{"compound": "BaPtSb2", "space_group": "P2/m", "method": "r²SCAN+rVV10", "mean atomic volume [Å³ per atom]": 29.0}
{"compound": "Se", "space_group": "Cmme", "lab value": "Se (P21/c): volume = 28.47 Å³/atom (173 K, diffraction)", "method": "r²SCAN+D3(BJ)", "mean atomic volume [Å³ per atom]": 29.7}
{"compound": "Ca3SO5", "space_group": "Imm2", "method": "HISS", "mean atomic volume [Å³ per atom]": 14.3}
{"compound": "YPd5Al2", "space_group": "I4/mmm", "method": "r²SCAN", "mean atomic volume [Å³ per atom]": 15.8}
{"compound": "brucite Mg(OH)2", "space_group": "P-3m1", "lab value": "volume = 8.15 Å³/atom (diffraction)", "method": "HSE06+D3", "mean atomic volume [Å³ per atom]": 7.7}
{"compound": "C17Fe5NiO16", "space_group": "P-1", "lab value": "volume = 15.32 Å³/atom (296 K, diffraction)", "method": "PET-OMat-S+D3(BJ) (machine-learned potential)", "mean atomic volume [Å³ per atom]": 14.9}
{"compound": "ZrTaMo2", "space_group": "Imm2", "method": "r²SCAN", "mean atomic volume [Å³ per atom]": 17.6}
{"compound": "Tm3Co2Ge4", "space_group": "C2/m", "method": "r²SCAN", "mean atomic volume [Å³ per atom]": 18.0}
{"compound": "CsMg2Cd2P3", "space_group": "P4mm", "method": "SCAN", "mean atomic volume [Å³ per atom]": 25.6}
{"compound": "MnCu4Al", "space_group": "Cmmm", "method": "r²SCAN", "mean atomic volume [Å³ per atom]": 12.4}
{"compound": "AgZnVO4", "space_group": "I-4", "method": "r²SCAN+rVV10", "mean atomic volume [Å³ per atom]": 15.0}
{"compound": "BaSeF6", "space_group": "R-3m", "method": "r²SCAN", "mean atomic volume [Å³ per atom]": 14.9}